Simulation summary

At the HSE06 level, LiThRhSn (space group F-43m) shows a theoretical least direct gap of 1.60 eV. According to r2SCAN+rVV10, Nb2TeI3 (space group No. 12) has a largest atomic moment of 0.83 μB, a magnetisation of 0.00 T and a lead of parallel spins over the best other order of -35.2 meV per magnetic atom. According to PBEsol, In2GaAs2Sb (space group No. 119) has a bulk modulus of 53 GPa. At the PBEsol level, ordered Hf0.75Ti0.25C (space group No. 221) shows a bulk modulus of 254 GPa. At the PBEsol level, LaRhSi (space group No. 198) shows a product of λ and the phonons' mean square energy of 99 meV² and a logarithmic mean energy of the phonons that couple of 10.8 meV. According to PBE, LiNiSi (space group P-3m1) has a formation energy of -0.43 eV per atom. According to r2SCAN, Ru2TaSi (space group No. 225) has a density of 11.99 g/cm³. When unstrained CuScO2 (3-layer polytype, R-3m) is measured, the optical gap is 3.88 eV (powder, UV-vis absorption spectra). At the HSE06 level, CuScO2 (space group No. 166) (cell parameters taken from NaScO2) shows a theoretical band gap of 2.51 eV. According to r2SCAN, hcp Re (space group P63/mmc) (-1.2% biaxial strain in the (0001) plane) has a lowest optical phonon at the zone centre (negative if imaginary) of 56.79 cm⁻¹. According to PET-OMAD-S (machine-learned potential), ordered CdTe0.5S0.5 (space group No. 115) has a volume of 29.2 Å³ per atom. According to LAK, a two-dimensional crystal of GaTe has an electron affinity of 3.50 eV. At the HSE06 level, K2LiCuTe2 (space group No. 115) shows a theoretical least direct gap of 2.23 eV. At the PBE level, Li6Mn4Sb5 (space group I-4) shows a formation energy of -0.22 eV per atom. According to PBEsol on HSE06 bands + spin-orbit coupling, GaAl2BN4 (space group No. 121) (+0.8% (100) biaxial strain) has an electron mobility at 300 K (mean over directions) of 632.9 cm²/(V s), an electron mobility at 300 K (in the strained plane, on average) of 575.0 cm²/(V s), an electron mobility at 300 K (normal to the strained plane) of 748.5 cm²/(V s), a hole mobility at 300 K (mean over directions) of 71.55 cm²/(V s), a hole mobility at 300 K (in the strained plane, on average) of 64.87 cm²/(V s) and a hole mobility at 300 K (normal to the strained plane) of 84.91 cm²/(V s). At the r2SCAN level, beta-SrCN2 shows a shear modulus of 13 GPa and a Young's modulus of 36 GPa. At the r2SCAN level, K3AlZrBr10 (space group No. 1) shows a density of 2.90 g/cm³, an energy above competing phases of 26 meV/atom and a cohesive energy of 3.39 eV/atom. According to r2SCAN, LaNi5H3 (space group No. 183) has a density of 7.60 g/cm³, an energy above competing phases of 120 meV/atom, a cohesive energy of 4.00 eV/atom and a states at Fermi level of 0.59 per eV per atom. At the r2SCAN level, Heusler ZrPd2Al (space group No. 225) (remark: doubtful: it includes the strain energy of another functional's geometry) shows a formation energy of -0.84 eV per atom. At the PBE level, MgV2B6 (space group P6/mmm) shows a formation energy of -0.52 eV per atom. According to PET-OMAD-S (machine-learned potential), Ca2AsBr (space group No. 166) has a volume of 27.3 Å³ per atom. At the PBEsol level, PbSnSe2 (space group No. 166) shows a volume of 27.4 Å³ per atom. According to HSE06, K2ZnGeO4 (space group I-4) has a theoretical least direct gap of 4.71 eV. At the PBEsol level, TaMo (space group Pm-3m) shows an elastic constant C44 of 71.81 GPa, a Poisson's ratio (Hill average) of 0.340, a longitudinal speed of sound in a polycrystal of 5.107 km/s, a transverse speed of sound in a polycrystal of 2.514 km/s and an elastic Debye temperature of 331.3 K. According to r2SCAN+rVV10, Cs2TaTlPo4 (space group No. 121) has a shear modulus of 5 GPa and a Young's modulus of 14 GPa. At the HSE06 level, Ga12P10Se2S (space group No. 4) shows a magnetic moment of 0.00 μB per atom. According to r2SCAN, Sc4Se4S (space group I4/m) has a magnetic moment of 0.00 μB per atom. According to PBE+D3(BJ), a sheet of α-SnO (space group P4/nmm) (2 layers) has a cleavage energy of 0.58 J/m². At the r2SCAN level, NbC2 (space group No. 191) shows a density of states within about 0.2 eV of the Fermi level of 0.435 states/eV per atom, a mean Fermi velocity of 8.403 10⁵ m/s, a Drude plasma energy (mean over directions) of 10.10 eV, a Drude plasma energy (in the basal plane) of 10.02 eV, a Drude plasma energy (along c) of 10.27 eV and a resistivity times mean free path, ρλ (mean over directions) of 4.468 10⁻¹⁶ Ω m². At the r2SCAN+rVV10 level, KCrF3 (space group Pnma) shows a density of 3.46 g/cm³, an energy above competing phases of 72 meV/atom and a cohesive energy of 4.37 eV/atom. According to r2SCAN+rVV10, Ba6N2Po3 (space group No. 167) has a magnetic moment of 0.00 μB per atom. According to LAK, the (010) surface of InGaAl2P4 (space group Cm) (7.9 Å film) has a surface electron affinity of 4.02 eV. According to PBEsol, YAlN2 (space group No. 156) (+1.5% (0001) biaxial strain) (remark: doubtful) has a hole mass (harmonic mean over directions) of 2.456 m_e.